First-principles data

r2SCAN+rVV10 run on orthorhombic AgBiSBr2 in Cmcm finished: atomic volume = 25.8 A^3/atom
HSEsol run on tetragonal CdInAlTe4 in I-4 finished: atomic volume = 33.5 A^3/atom
SCAN run on tetragonal PbAl2Te4 in I422 finished: atomic volume = 32.5 A^3/atom
r2SCAN meta-GGA run on YbNiSi2 in Cmcm finished: atomic volume = 16.0 A^3/atom
PBE+D3(BJ) run on trigonal MgCdHgS3 in P3m1 finished: atomic volume = 24.4 A^3/atom
r2SCAN meta-GGA run on tetragonal MgNiO2 in P4/mmm finished: atomic volume = 9.1 A^3/atom
MACE-MPA-0 (machine-learned potential) run on zinc-blende ZnSe, -2% axial strain in the [111] direction finished: atomic volume = 23.5 A^3/atom [experimental value: unstrained ZnSe (F-43m): volume 22.55 Å³/atom (diffraction)]
r2SCAN meta-GGA run on tetragonal BaMg2Tl2 in I4/mmm finished: atomic volume = 30.2 A^3/atom
r2SCAN+rVV10 run on tetragonal Ba(HF2)F in P4_2/mnm finished: atomic volume = 13.5 A^3/atom
DFT (PBEsol) run on defect chalcopyrite CdGa2Se4 finished: atomic volume = 25.3 A^3/atom [experimental value: volume 25.28 Å³/atom (diffraction)]
r2SCAN meta-GGA run on hexagonal Ag3Rh in P-6m2 finished: atomic volume = 16.3 A^3/atom
r2SCAN+rVV10 run on monoclinic KNbNF3 in Cc, spin-unpolarized finished: atomic volume = 15.3 A^3/atom